[DFT-LDA] K₂OsZnC₆N₆ (Fm-3m): volume = 17.8 Å³ per atom
[HSE] TlCeMgBr6 (P-31c): largest magnitude of the magnetisation integrated over one Ce-centred atomic sphere = 0.99 μB
[r²SCAN+rVV10] AgZrBr6 (C2/m): electron effective mass me* at 4° to [101] = 1.1 m_0, electron effective mass me* along the b direction = 4.9 m_0, electron effective mass me* at 5° to [10−1] = 21 m_0
[HSE] Cu₄Mo₅O₁₇ (P-1), (1-10) slab, O-terminated, with Cu, O and 2 O beneath, from the bulk band edges: surface electron affinity = 5.04 eV
[GGA-PBEsol] zinc-blende boron monoarsenide, [110], [001] shear strain component = +5.4% (remark: without LO-TO splitting): ω_max(Γ) = 715 cm⁻¹; vs observed: unstrained BAs (zinc blende, F-43m): highest zone-centre phonon = 698 cm⁻¹ (single crystal, 294 K, Raman spectroscopy)
[PBEsol+D3(BJ)] InGaPSb (Pmm2), -1.5% uniaxial strain along [100]: strain energy = 1.130 meV per atom, applied uniaxial stress (σ > 0 for tension) = -0.954 GPa
[r²SCAN+rVV10 with HSE06 band edges] Ca₆Bi₂AsP (P2₁/c), lithium on the calcium site (LiCa), crystallographic site 4e at (0.14, 0.04, 0.25), synthesis conditions most favoring the defect (remark: further charges may be stable): defect formation energy at mid-gap = 0.87 eV
[r²SCAN+U] GdYFe₂O₆ (Pmc2₁): VB1–VB2 splitting in the spin channel of the VBM = 0.01 eV
[r²SCAN+rVV10] cubic ruthenium aluminide (110)/perovskite yttrium chromite (100) interface (remark: this method failed a lab check: work of separation): work of separation = 2.07 J/m^2
[HSE] Ra₂SrSc₂O₆ (I4/mmm): theoretical VBM–CBM gap = 4.03 eV
[GGA-PBEsol] BaCaBiF (P4/nmm) (remark: doubtful): total (electronic + ionic) dielectric constant = 17.4
[GGA-PBEsol] MgB7 (Imma): rigidity modulus = 188 GPa, E-modulus = 423 GPa